Calculated properties

Q: What does rVV10 give for TiO2 (space group R3m) (on the lattice of MoO2)?
A: The computed band gap is 0.78 eV.
In the lab, unstrained TiO2 (I41/amd) shows a band gap of 3.4 eV.

Task: estimate the r2SCANh result for Cu2ZnSiTeSe3 (space group Cm).
Answer: computed band gap 1.32 eV